First-principles data

We ran r2SCAN meta-GGA on epsilon-ZrH2 and found that its phonon-limited resistivity at 300 K is 14.6 μΩ cm.

When ZnCS3 (space group R-3c) is calculated with MACE-MPA-0+D3(BJ) (machine-learned potential), the bulk modulus is 69 GPa.

When K2Cu2HfSe4 (space group C2/m) is calculated with HSE06 hybrid DFT, the computed least direct gap is 0.66 eV.

When Rb2AgTaS4 (space group Fddd) is calculated with HSEsol, the computed least direct gap is 3.49 eV, the computed band gap with spin-orbit coupling is 3.46 eV, the density is 4.15 g/cm³ and the energy above competing phases is -7 meV/atom.

We ran PBEsol, fully quasi-harmonic on L21 Ni2ZrAl and found that its mean linear thermal expansion at 300 K in the full quasi-harmonic approximation by PBEsol is 12.4 10⁻⁶/K.

When PbZn2S2Se (space group I-4m2) is calculated with DFT (PBEsol), the lowest optical phonon at the zone centre (negative if imaginary) is 38.46 cm⁻¹.

We ran r2SCAN meta-GGA on Sc6FeTe2 (space group P-62m) and found that its shear modulus is 42 GPa and its Young's modulus is 106 GPa.

When Sc4B5C11 (space group Pm) is calculated with DFT (PBE), the formation energy is -0.34 eV per atom.

When TlCrBr3 (space group C2/c) is calculated with r²SCAN+rVV10, the largest altermagnetic splitting is 0.16 eV, the mean altermagnetic splitting is 0.057 eV and the lead of the best altermagnetic order over the best other is 0.0 meV per magnetic atom.

We ran r2SCAN meta-GGA on Re3Pt (space group P63/mmc) and found that its shear modulus is 222 GPa and its Young's modulus is 550 GPa.

When a (001)-oriented surface of brezinaite (Cr3S4) (10.8 Å thick film) is calculated with PW91, the magnetic moment is 1.15 μB per atom.

When B11 ZrAg (space group P4/nmm) is calculated with optB88-vdW, the volume is 20.2 Å³ per atom. Experiment gives it a volume of 19.85 Å³/atom (diffraction).

When ZrTiC (space group R3m) is calculated with r2SCAN meta-GGA, the density of states within about 0.2 eV of the Fermi level is 0.572 states/eV per atom, the mean Fermi velocity is 3.240 10⁵ m/s, the Drude plasma energy (mean over directions) is 3.638 eV, the Drude plasma energy (in the basal plane) is 3.961 eV, the Drude plasma energy (along c) is 2.883 eV and the resistivity times mean free path, ρλ (mean over directions) is 14.05 10⁻¹⁶ Ω m².

When BeCdSSe (space group P3m1) ((0001)-plane biaxial strain: -1.5%) is calculated with DFT-LDA, the electron effective mass is 0.13 electron masses.

We ran DFT (PBE) on CaMg2Bi2 (space group P-3m1) and found that its electron effective mass is 0.04 electron masses.

We ran r²SCAN+U+rVV10 on TlMoCl4 (space group Cmcm) and found that its volume is 27.9 Å³ per atom.

We ran r²SCAN+U+rVV10 on CrF2 (space group I41/a) and found that its computed least direct gap is 2.77 eV.

We ran r²SCAN+rVV10 on RhBr3 (space group C2/m) and found that its lowest optical vibration at Γ is 78 cm⁻¹ and its highest vibration at Γ, with the longitudinal shift is 259 cm⁻¹.

We ran r²SCAN+rVV10 on TiAsS (space group Immm) and found that its bulk modulus is 113 GPa.

When AuSe2 (space group P-3m1) is calculated with r²SCAN+rVV10, the magnetic moment is 0.00 μB per atom.

When VCo2Pt2 (space group I4/mmm) is calculated with r2SCAN meta-GGA, the volume is 13.1 Å³ per atom.

When TiSe (space group P-6m2) (keeping the TiS lattice) is calculated with r²SCAN+rVV10, the density of states within about 0.2 eV of the Fermi level is 0.157 states/eV per atom and the mean Fermi velocity is 2.853 10⁵ m/s.

We ran r2SCAN meta-GGA on CuScO3 (space group R3c) and found that its largest atomic moment is 0.85 μB, its magnetisation is 0.00 T and its lead of parallel spins over the best other order is -186.7 meV per magnetic atom.

When NiSiP (space group P213) is calculated with r2SCAN meta-GGA, the magnetic moment is 0.00 μB per atom.

We ran HSE06 hybrid DFT on Li2TiO3 (space group Pmmn) (remark: without LO-TO splitting) and found that its highest zone-center phonon is 721 cm⁻¹.

We ran DFT (PBEsol) on NaAs (space group P212121) (2 GPa) and found that its hole mass (harmonic mean over directions) is 0.581 m_e.

When Na9H4F5 (space group Immm) is calculated with HSE06+D3, the formation energy is -1.76 eV per atom.

We ran r2SCAN meta-GGA on Pd2CdTe (space group I4/mmm) and found that its density is 10.17 g/cm³, its cohesive energy is 3.12 eV/atom and its states at Fermi level is 0.22 per eV per atom.

When vacancy-ordered double perovskite Cs2SnCl6 is calculated with DFT (PBEsol), the static dielectric constant is 6.1.

We ran PET-OMAD, anharmonic (SCPH) (on a structure that the potential relaxed and DFT didn't) on Cs2NaBiO4 (space group I-4) (temperature: 300) and found that its lowest static frequency in the superlattice at 300 K by SCPH in a learned potential is -19 cm⁻¹, its static frequency of the softest mode that doubles the cell at 300 K by SCPH in a learned potential is -19 cm⁻¹, its static frequency of the lowest optical mode at Γ, if it's polar, at 300 K by SCPH in a learned potential is 38 cm⁻¹ and its anharmonicity σ at 300 K by SCPH in a learned potential is 0.32.

When Sm(SeO3)F (space group P21/m) is calculated with r2SCAN meta-GGA, the density is 4.59 g/cm³ and the energy above competing phases is 31 meV/atom.

When GdScSi4 (space group I-4m2) is calculated with DFT (PBEsol), the density of states within about 0.2 eV of the Fermi level is 0.421 states/eV per atom, the spin polarisation near the Fermi level is -15.26 % and the largest spin moment on one atom is 6.728 μB.